Simulation summary

IrNi$_5$ [No. 189], biaxial ε$_∥$ = +1.5%, (0001) plane by r²SCAN => net magnetic moment 0.8 μB/atom
B$_5$In$_2$Sb$_7$ [No. 160] by MACE-MPA-0 (machine-learned potential) => lowest optical phonon at the zone centre (negative if imaginary) 11.78 cm⁻¹
CaCu5Ga2 [Immm] by r²SCAN => states at the Fermi level 0.39 per eV per atom
Cu$_6$LaZn$_6$ [No. 71] by r²SCAN => electrons per atom (filled shells, La 5d) 3.0, band centre from the Fermi level (filled shells, La 5d) -2.38 eV, electrons per atom (filled shells, La 4f) 0.2, band centre from the Fermi level (filled shells, La 4f) -2.23 eV, electrons per atom (filled shells, Cu 3d) 9.8, band centre from the Fermi level (filled shells, Cu 3d) -3.19 eV
AuIn$_2$ [No. 225], -1.6% [111] uniaxial strain by r²SCAN => volume 24 Å³/atom; vs experimental value: unstrained AuIn2 (Fm-3m): volume = 22.91 Å³/atom (diffraction)
BaSiF$_6$(11$\bar{2}$0)/InSe(0001) (P$\bar{6}$m2) by r²SCAN+rVV10 => work of separation 0.20 J/m², shortest distance across 2.97 Å, interface dipole 0.09 eV
Ag$_2$S$_2$SnTe$_2$Zn [No. 1] by HSE06 => theoretical band gap 0.0 eV
green phase BaCuO$_5$Y$_2$ by r²SCAN => rms displacement along one axis at 0 K (Ba) 0.037 Å, rms displacement along one axis at 0 K (Y) 0.034 Å, rms displacement along one axis at 0 K (Cu) 0.038 Å, rms displacement along one axis at 0 K (O) 0.058 Å
Al$_3$GeMn [No. 25] by r²SCAN => largest atomic moment 3.42 μB, magnetisation 0.00 T, size of the spin polarisation at Fermi level 0.00 %, lead of parallel spins over the best other order -108 meV per magnetic atom
monoclinic BiGaIr2S6 [#11], V(Ga) by r²SCAN with HSE06 band edges (remark: further charges may be stable) => unpaired electrons (charge 0) 1, unpaired electrons (charge -2) 1, unpaired electrons (charge -3) 0.00
Np(P2S6)2 [I41/a], (101) surface, ending in 2 S over S and P by r²SCAN => moment within spheres of topmost atoms (Np) 2.96 μB
In$_2$Mg$_3$Sn$_2$ [No. 12] by r²SCAN => electrons per atom (filled shells, In 5s) 1.4, band centre from the Fermi level (filled shells, In 5s) -5.22 eV, electrons per atom (filled shells, In 5p) 2.4, band centre from the Fermi level (filled shells, In 5p) -3.02 eV, electrons per atom (filled shells, Sn 5s) 1.6, band centre from the Fermi level (filled shells, Sn 5s) -7.17 eV
Bi$_3$Ge$_2$Mg$_2$P [No. 5] by r²SCAN => theoretical band gap 0.0 eV
Pd$_4$ScZn$_3$ [No. 166] by r²SCAN => reflectance (450 nm) 48 %, reflectance (550 nm) 49 %, reflectance (633 nm) 56 %, reflectance (650 nm) 57 %
NiSiO3 [C2/c], (100) surface, ending in half a plane of Ni over 2 O by r²SCAN+U => mean surface energy 1.28 J/m², empty surface states below conduction bottom 1.36 eV, mean tensile surface stress averaged over directions -0.4 N/m
MgMoNiO$_9$P$_2$ [No. 62] by r²SCAN+U => theoretical least direct gap 1.76 eV